DFT results

formula & symmetry & case & functional & remark & highest-frequency Γ mode without LO–TO splitting [cm-1] & experiment \\
\hline
3R-tungsten disulfide & - & - & HSE06+D3 & without LO-TO splitting & 457 & WS2 (P63/mmc): highest zone-centre phonon = 438.3 cm⁻¹ (powder, 300 K, infrared reflectance) \\
tetragonal ScAg2In4 & P4/mmm & - & PET-MAD-S 1.6 (machine-learned potential) & without LO-TO splitting & 200 & - \\
trigonal In2AlP2Sb & P3m1 & - & r2SCAN & without LO-TO splitting & 353 & - \\
monoclinic ordered Mg0.25Cd0.25Hg0.5Se & Cm & - & PBEsol & without LO-TO splitting & 271 & - \\
tetragonal CuGa3As2Te2 & P-4m2 & - & PET-MAD-S 1.6 (machine-learned potential) & without LO-TO splitting & 256 & - \\
YScSi2O7 & C2 & - & r2SCAN & without LO-TO splitting & 1066 & - \\
monoclinic Cd2MnI5Cl & Cm & -1.5% uniaxial strain along [100] & r²SCAN+rVV10 & without LO-TO splitting & 204 & - \\
orthorhombic Ir3Zn & Pmmm & - & HSE06 & without LO-TO splitting & 210 & - \\
orthorhombic CsGdZnSe3 & Cmcm & - & r²SCAN+rVV10 & without LO-TO splitting & 233 & - \\
hexagonal CrCo7 & P-6m2 & - & r2SCAN & doubtful; without LO-TO splitting & 288 & - \\
trigonal TiMoGeC3 & P3m1 & +0.8% biaxial strain in the (0001) plane & PBEsol & without LO-TO splitting & 766 & - \\
monoclinic C6H12MnN8O2 & C2/c & - & r²SCAN+rVV10 & without LO-TO splitting & 3354 & - \\
orthorhombic boron nitride & Fmm2 & at 1 GPa & rev-vdW-DF2 & without LO-TO splitting & 1347 & BN (hexagonal, AA' stacking, P63/mmc) at ambient pressure: highest zone-centre phonon = 1367 cm⁻¹ (infrared spectroscopy) \\
monoclinic OsFeP2 & P21/m & - & PET-OMat-S (machine-learned potential) & without LO-TO splitting & 432 & - \\
AlB2-type niobium diboride & P6/mmm & +0.8% biaxial strain in the (10-10) plane & PBEsol & without LO-TO splitting & 819 & - \\
cubic hafnium oxide & - & - & PBEsol & without LO-TO splitting & 590 & HfO2 (P21/c): highest zone-centre phonon = 773 cm⁻¹ (Raman scattering) \\
tetragonal Sc2ZnAl & P4/mmm & +1% biaxial strain in the (110) plane & r2SCAN & without LO-TO splitting & 275 & - \\
tetragonal MgGa2SnN4 & I-42m & - & PBEsol & without LO-TO splitting & 648 & - \\
Rh3NiGa2 & Cmmm & - & SevenNet-l3i5 (machine-learned potential) & without LO-TO splitting & 221 & - \\
rhombohedral Gd6OsO12 & R-3 & - & r2SCAN & without LO-TO splitting & 730 & - \\
orthorhombic Al2HfO5 & Cmcm & - & r2SCAN & without LO-TO splitting & 865 & - \\
cubic Ga3Ge & Fm-3m & - & PBEsol & without LO-TO splitting & 116 & - \\
monoclinic NiMn5O12 & C2/m & - & r²SCAN+U+rVV10 & without LO-TO splitting & 656 & - \\
monoclinic Se2I & C2/m & - & LDA & without LO-TO splitting & 238 & - \\